DFT results

| compound | symmetry | case | method | remark | result | measured |
|---|---|---|---|---|---|---|
| Ni₂HfTe₂ | Pnma | - | r2SCAN | - | shear modulus 19 GPa; Young modulus 47 GPa | - |
| ZnBeSe2 | I-42d | Al on Be's site | r2SCAN with HSE06 band edges | - | (-1/+1) defect level above the top of the valence band 3.10 eV; (-1/+1) defect level below the bottom of the conduction band 0.51 eV | - |
| SrZr(PO₄)₂ | P1̄ | point defect Al_{Zr} | HSE06 | further charges may be stable | (-1/0) defect level above the top of the valence band 0.94 eV; (-1/0) defect level below the bottom of the conduction band 5.15 eV | - |
| MnTcO4F | C2/m | - | r2SCAN+U | - | atomic volume 16 Å³ per atom | - |
| thallous oxide (Tl₂O) | R3̄m | - | r2SCAN with spin–orbit coupling | The undoped crystal's own electrons and holes change the coefficient by 10 μV/K or more up to 10¹⁸ per cm³ at 600 K and up to 10¹⁹ at 900 K, and the second set's often at heavier doping and lower temperature too. Those values, of which some even have their sign reversed, hang on the gap, and on giving electrons and holes the same relaxation time. r2SCAN usually makes a gap too narrow. HSE06 gives these bands a gap of 0.89 eV | undoped a-axis Seebeck coefficient at 600 K -355 μV K⁻¹; undoped a-axis Seebeck coefficient at 900 K -274 μV K⁻¹; thermopower S (undoped, c direction, 600 K) 106 μV K⁻¹; thermopower S (undoped, c direction, 900 K) 122 μV K⁻¹ | - |
| Ni4Au2Ge7 | C2/m | - | r2SCAN | - | DOS at the Fermi level 0.29 per eV per atom | - |
| caesium manganate (Cs₂MnO₄) | Pnma | - | r2SCAN+U | - | average phonon frequency of the Cs atoms 62 1/cm; average phonon frequency of the Mn atoms 393 1/cm; average phonon frequency of the O atoms 386 1/cm | - |
| Sc₂Os₃Al (0001) surface | P6₃/mmc | - | r2SCAN | - | work function Φ 3.5 eV | - |
| TaNb2Mo5 | I4/mmm | - | r2SCAN | - | frequency of the lowest Γ-point optical mode (negative values denote imaginary frequencies) 127.6 1/cm | - |
| Cu₂NiBS₄ | I4̄ | - | r2SCAN | - | Cu-3d N(E_F) per eV per Cu atom 0.18; Ni-3d N(E_F) per eV per Ni atom 0.43; B-2p N(E_F) per eV per B atom 0.013; S-3p N(E_F) per eV per S atom 0.19 | - |
| Cd(0001)/MoC(101̄0) | - | - | r2SCAN+rVV10 | - | work of separation W_sep 1.59 J/m²; work of adhesion (capped at twice the metal surface energy) 0.92 J/m²; equilibrium wetting angle θ_eq 0 deg; film–substrate separation 2.40 Å | - |
| Ca₃Ni₇Sn₂ | R3̄m | - | r2SCAN | - | bandwidth of hyperbolic dispersion 0.00 eV; absorptive part ε_2 of the interband dielectric function averaged from 800 to 2500 nm 43 | - |
| B2 nickel titanium | - | - | r2SCAN | - | Ti-3d N(E_F) per eV per Ti atom 1.49; Ni-3d N(E_F) per eV per Ni atom 0.69 | - |
| Y₅RhSe₄ | I4/mmm | - | r2SCAN | - | Y-4d N(E_F) per eV per Y atom 0.67; Rh-4d N(E_F) per eV per Rh atom 0.25; Se-4p N(E_F) per eV per Se atom 0.054 | - |
| KZrF₅·H₂O | P2₁/c | - | r2SCAN | - | energy above the convex hull 1 meV per atom; cohesive energy of the solid 4.85 eV per atom; crystal density 3.23 g/cc | - |
| Tl₂SrHgBr₆ | R3 | - | r2SCAN+rVV10 | - | 6s-projected electron count per Tl site in the occupied bands 2.0; mean energy of the filled thallium 6s states measured from the valence band edge -3.15 eV; 6p-projected electron count per Tl site in the occupied bands 0.8; 5d-projected electron count per Hg site in the occupied bands 10; mean energy of the filled mercury 5d states measured from the valence band edge -5.54 eV; 4p-projected electron count per Br site in the occupied bands 5.6 | - |
| Cd3SbBr3 | Pm | - | M06-HF | - | theoretical E_g^dir 6.003 eV | - |
| RaYCuSe₃ | Cmcm | - | r2SCAN+rVV10 | - | energy above the convex hull 0.0 meV per atom; cohesive energy of the solid 4.86 eV per atom; crystal density 6.46 g/cc; SOC-corrected formation energy -1.817 eV per atom | - |
| CrRh5P | P4/mmm | - | r2SCAN | - | atomic volume 14 Å³ per atom | - |
| Co₂AlGe | P4/mmm | same cell size and shape as Co₂AlSi | GAM | without LO-TO splitting | ω_max(Γ) 427 1/cm | - |
| YMo₂Si | Cmcm | - | r2SCAN | - | bulk modulus B 119 GPa | - |
| CuBe₂BS₄ | Pmn2₁ | - | a fit to the RPA's screening (on r2SCAN's bands) | - | screening parameter μ 1.35 Å⁻¹ | - |
| MoPt₅Cu₄ | P4/mmm | - | r2SCAN | - | atomic volume 14 Å³ per atom | - |
| AgCr₃O₉ | C222₁ | - | r2SCAN+U | - | unscreened plasma frequency 0.57 eV; root-mean-square Fermi velocity 0.96 ×10⁵ m/s; electrical resistivity times electron MFP 165 ×10⁻¹⁶ Ω m²; min. plasma freq. 0.52 eV; largest intraband plasma frequency 0.62 eV; best-axis ρλ 136 ×10⁻¹⁶ Ω m² | - |
| NaLiSrBr₄ | Cm | at 2 gigapascals | DD-RSH-CAM | - | theoretical E_g^dir 7.296 eV | - |
| Cu2FeBr4 | I-42m | - | r2SCAN+U+rVV10 | - | magnetic polarization J 0.27 T | - |
| Sb₃Te₂S | P3̄m1 | - | HSE06+D3 | - | formation energy per atom -0.1 eV per atom | - |
| ZnRh₂Te₄ | Fd3̄m | for T = 600 K | r2SCAN+rVV10 | - | phonon frequency below which 50% of the heat is carried for a grain size of 100 nm 48 1/cm; phonon frequency below which 90% of the heat is carried for a grain size of 100 nm 115 1/cm | - |
| Ba₂Si₅N₈ (010) surface | Pmn2₁ | outermost layer Si, subsurface 2 N, from the bulk band edges | r2SCAN | - | surface IP 3.9 eV | - |
| WSb2O6 | P21 | - | r2SCAN | - | bulk modulus B 55 GPa | - |
| cadmium telluride (CdTe) | Pmmn | - | PBEsol | - | atomic volume 37 Å³ per atom | CdTe (F-43m): volume 34.01 Å³/atom (diffraction) |
| Ca2Rh3Ga | R-3m | - | r2SCAN | - | atomic volume 18 Å³ per atom | - |